BaZrS3 (C2/m) was studied in r2SCAN+rVV10 shifted to the HSE06 gap, where its long-wavelength index of refraction equals 2.79, its optical dielectric constant equals 7.79, its index of refraction at 589 nm equals 2.51, its long-wavelength birefringence equals 0.320, its birefringence at 589 nm equals 0.223 and its photon energy at which the direct absorption coefficient reaches 1 μm⁻¹ equals 0.94 eV. MnScCl6 (C2) was studied in r2SCAN+U+rVV10 shifted to the HSE06 gap, where its long-wavelength index of refraction equals 2.01, its optical dielectric constant equals 4.03, its index of refraction at 589 nm equals 2.10, its long-wavelength birefringence equals 0.160, its birefringence at 589 nm equals 0.340 and its photon energy at which the direct absorption coefficient reaches 1 μm⁻¹ equals 1.61 eV. Within r2SCAN shifted to the HSE06 gap, Ba2LaAg5O6 (C2/m) is found to have a long-wavelength index of refraction of 2.36, an optical dielectric constant of 5.55, an index of refraction at 589 nm of 2.59, a long-wavelength birefringence of 0.204, a birefringence at 589 nm of 0.391 and a photon energy at which the direct absorption coefficient reaches 1 μm⁻¹ of 2.46 eV. RbMgCoCl5 (C2/c) was studied in r2SCAN+U+rVV10 shifted to the HSE06 gap, where its long-wavelength index of refraction equals 1.67, its optical dielectric constant equals 2.80, its index of refraction at 589 nm equals 1.70, its long-wavelength birefringence equals 0.022, its birefringence at 589 nm equals 0.025 and its ν_d equals 43. Na2SrV4O12 (P4/nbm) was studied in r2SCAN shifted to the HSE06 gap, where its long-wavelength index of refraction equals 1.92, its optical dielectric constant equals 3.68, its index of refraction at 589 nm equals 1.97, its long-wavelength birefringence equals 0.017, its birefringence at 589 nm equals 0.010 and its ν_d equals 23. Ba2LaNbO6 (I4/m) was studied in r2SCAN shifted to the HSE06 gap, where its long-wavelength index of refraction equals 2.06, its optical dielectric constant equals 4.25, its index of refraction at 589 nm equals 2.11, its long-wavelength birefringence equals 0.021, its birefringence at 589 nm equals 0.022 and its ν_d equals 31. Within r2SCAN+rVV10 shifted to the HSE06 gap, BaGdCuTeSe2 (Cmcm) is found to have a long-wavelength index of refraction of 2.63, an optical dielectric constant of 6.93, an index of refraction at 589 nm of 2.92, a long-wavelength birefringence of 0.118, a birefringence at 589 nm of 0.160 and a photon energy at which the direct absorption coefficient reaches 1 μm⁻¹ of 2.26 eV. C19H11NO2RuS (P-1) was studied in r2SCAN+rVV10 shifted to the HSE06 gap, where its long-wavelength index of refraction equals 2.01, its optical dielectric constant equals 4.02, its index of refraction at 589 nm equals 2.11, its long-wavelength birefringence equals 0.396, its birefringence at 589 nm equals 0.473 and its ν_d equals 12. PbC2O4 (P-1) was studied in r2SCAN+rVV10 shifted to the HSE06 gap, where its long-wavelength index of refraction equals 1.89, its optical dielectric constant equals 3.58, its index of refraction at 589 nm equals 1.93, its long-wavelength birefringence equals 0.197, its birefringence at 589 nm equals 0.212 and its ν_d equals 31. Within r2SCAN shifted to the HSE06 gap, La2Al2GeS8 (Cmc21) is found to have a long-wavelength index of refraction of 2.39, an optical dielectric constant of 5.71, an index of refraction at 589 nm of 2.51, a long-wavelength birefringence of 0.063, a birefringence at 589 nm of 0.075 and a ν_d of 16. InP (P42/mnm) was studied in r2SCAN+rVV10 shifted to the HSE06 gap, where its long-wavelength index of refraction equals 2.93, its optical dielectric constant equals 8.59, its index of refraction at 589 nm equals 3.31, its long-wavelength birefringence equals 0.022, its birefringence at 589 nm equals 0.044 and its photon energy at which the direct absorption coefficient reaches 1 μm⁻¹ equals 1.61 eV. Experimentally, InP (F-43m) has an electronic permittivity of 9.61. Experimentally, InP (phase not stated) has a refractive index of 3.1 (high-frequency optical limit). Within r2SCAN shifted to the HSE06 gap, K2NiP2 (Cmcm) is found to have a long-wavelength index of refraction of 2.59, an optical dielectric constant of 6.70, an index of refraction at 589 nm of 3.30, a long-wavelength birefringence of 0.405, a birefringence at 589 nm of 1.260 and a photon energy at which the direct absorption coefficient reaches 1 μm⁻¹ of 2.12 eV.